Computed values

PET-OMat-S (machine-learned potential) gives Hf2N4VZr (No. 99) (remark: not the ground state; without LO-TO splitting) a maximum zone-center phonon frequency (no LO-TO splitting) of 668 1/cm.
r2SCAN meta-GGA predicts that AlTaTi (No. 194) has a Δa/a0 in percent at a ΔV/V0 of 1% of 0.33 and a percent change in lattice parameter c per 1% change in volume of 0.34.
r²SCAN+rVV10 predicts that a (100)-oriented IrNi2Rh surface (No. 119) (7.2 Å film) has a workfunction of 5.3 eV.
r²SCAN+rVV10 with HSE06 band edges predicts that Fm-3m KCl(100) on Imma Zn2SnO4(001) [spinel (100)] has a valence-band offset (film minus the substrate) of -1.36 eV and a conduction-band offset (film minus the substrate) of 2.42 eV.
PBEsol+DMFT predicts that CoF6Ir (No. 148) has a largest persistent d-electron local moment in the paramagnet of 2.874 Bohr magnetons and a largest instantaneous d-shell magnetic moment of 2.899 Bohr magnetons.
HSE12 gives Fe3GaZn2 (P6/mmm) (remark: not the ground state) a cell volume per atom of 17 A^3/atom.
r²SCAN+U predicts that Mg2MnNbO6 (No. 1) has a maximum phonon frequency of 788 1/cm, a maximum ωLO(Γ) of 781 1/cm, an average phonon frequency ⟨ω⟩ of 381 1/cm, a Debye temperature from the mean phonon frequency of 730 K, a largest phonon band gap of 54 1/cm and a zero-point vibrational energy of 70.8 meV per atom.
r2SCAN meta-GGA gives In in dilute solid solution in CaNi4Sn2 (No. 140) (remark: it replaces Sn) a heat of solution ΔH_sol at the solubility limit of 0.18 eV and a volume change of 0.5 Å³ per solute atom.
HSE06 hybrid DFT predicts that a vacancy on the O sublattice (V_O) in Mg2O8Ti3 (No. 186) (site 6c at 0.16 0.84 0.27) (remark: further charges may be stable) has a trap level Et − Ev (+2/+1) of 3.61 eV and a trap depth Ec − Et (+2/+1) of 0.78 eV.
r2SCAN meta-GGA gives AgLa2NV (No. 123) a La-site Vzz of -17.5 ×10²¹ V/m², an EFG asymmetry (La) of 0.11, an absolute value of the nuclear quadrupole coupling constant of lanthanum of 87.0 MHz, a highest nuclear quadrupole resonance frequency of lanthanum of 18.6 MHz, a V-site Vzz of -16.0 ×10²¹ V/m² and an EFG asymmetry (V) of 0.00.
r2SCAN meta-GGA predicts that Sb2TaTi5 (No. 115) has a net magnetic moment μ of 0.5 μ_B/atom.
r2SCAN meta-GGA gives Fe3Ni4 (No. 139) an interband ε2 averaged over 800–2500 nm of 29.
r2SCAN meta-GGA gives As2Ni6Sb4Sr3 (No. 71) a bare intraband plasma frequency ħω_p of 3.82 eV, a minimum unscreened plasma energy over polarizations of 2.66 eV, an energy of the lowest plasmon mode of 2.47 eV, an optical transparency window width ΔE above the plasmon of 0.00 eV, a plasmonic FOM (−Re ε/Im ε) at 633 nm of 0.29 and a total solar absorptance of an opaque surface of 47 %.
optB88-vdW predicts that AgAl2O3Cl (Cm) has a cell volume per atom of 15 A^3/atom.
r²SCAN+U gives the (01-12) surface of LaFe3(BO3)4 (R32) (ending in half a plane of O over FeB, half a plane of O and O) a height of occupied surface states above the valence-band maximum (VBM) of 0.37 eV, a depth of empty surface states below the conduction band minimum of 0.43 eV and an azimuthally averaged tensile surface stress of 1.6 N/m.
r²SCAN+U gives O5SiV2 (No. 70) a B0 of 200 GPa.
r²SCAN+rVV10 gives Cs2PmUSe4 (P2/m) (remark: 4f levels left out) a calculated energy gap Eg in the insulating spin channel of 2.39 eV.
PET-OMat-S (machine-learned potential) gives Se3Sr2 (No. 109) (at 3 GPa) a lowest zone-centre optic mode frequency (negative when imaginary) of 34.06 1/cm.
r²SCAN with HSE06 band edges gives Ge-site Sb (Sb_Ge) in GeO5Pb3 (No. 4) a zero-phonon transition energy for hole capture by the q = -1 defect of 1.90 eV, a lattice relaxation energy for hole capture by the -1 charge state of 0.91 eV, an average vibrational quantum for hole capture by a center of charge -1 of 49 meV, a lower bound on the Huang–Rhys factor S for hole capture in charge state -1 of 18.7, a classical hole capture barrier from the configuration coordinate diagram (initial charge -1) of 0.27 eV and an Eem (radiative h⁺ capture, initial charge -1) of 1.00 eV.
r2SCAN meta-GGA gives Ag4S4Sb (No. 63) a DOS at EF of 0.17 per eV per atom.
r²SCAN+rVV10 with HSE06 band edges predicts that a MnIr (110) (P4/mmm)/La2O3 (01-11) (P-3m1) Schottky contact (remark: this method failed a lab check: a barrier's change between two metals on one substrate) has an n-SBH of 2.45 eV and a p-SBH of 2.83 eV.
GGA-PBEsol gives a (100)-oriented silver copper sulfide surface (No. 62) (7.9 Å film) a surface electron affinity χ of 3.5 eV.
When FeGe2 (I4/mcm) is measured, the band gap is 0 eV (metallic, no gap). MS0 predicts that FeGe2 (P4/mmm) (spins alternating (110) planes) has a calculated bandgap energy of 0.0 eV.
r2SCAN meta-GGA predicts that AlCu5Si (No. 63) has an Al-site Vzz of 1.99 ×10²¹ V/m², an EFG asymmetry (Al) of 0.99, an absolute value of the nuclear quadrupole coupling constant of aluminum of 7.07 MHz, a highest nuclear quadrupole resonance frequency of aluminum of 1.87 MHz, a Si-site Vzz of -2.78 ×10²¹ V/m² and an EFG asymmetry (Si) of 0.96.
r2SCAN meta-GGA gives La5Cu2Au (I4/mcm) an average Bader volume per La atom of 28.0 Å3, an average Bader volume per Cu atom of 25.0 Å3 and an average Bader volume per Au atom of 36.4 Å3.
r2SCAN meta-GGA predicts that La3Mg2Sn4 (No. 12) has a shear modulus of 31.3 GPa, a Young's modulus (Y) of 78.8 GPa, a Poisson's coefficient ν of 0.26, a density of 6.00 g/cm³, a bulk modulus of elasticity of 53.6 GPa and an AU of 0.89.
r²SCAN+U gives Ba3CrO5 (I4/mcm) an effective mass of electrons of 1.30 m_e.
r²SCAN+rVV10 gives Bi4SnSr (No. 12) a ρλ product along the least favorable axis of 43.0 ×10⁻¹⁶ Ω m².
r²SCAN+rVV10 gives BrHg2RbS2 (No. 11) a first-neighbor distance r(Hg–S) of 2.35 Å, a first-neighbor distance r(Rb–S) of 3.31 Å and a first-neighbor distance r(Rb–Br) of 3.36 Å.
Measurements on TaSi2 (P6222) find a work function of 4.71 eV (298 K). r2SCAN meta-GGA predicts that the (10-11) surface of C40 TaSi2 (P6222) (ending in 2 Si over Si) has a workfunction of 5.0 eV.
r²SCAN+SOC predicts that Rb2LiIrI4Br2 (C2/m) has an excess enthalpy over a mechanical mixture of P-3m1 Rb2LiIrBr6 and P-3m1 Rb2LiIrI6 of -2.590 meV per atom.
HSE06 hybrid DFT gives V4ZnCuC2 (P-6m2) a calculated bandgap energy of 0.0 eV.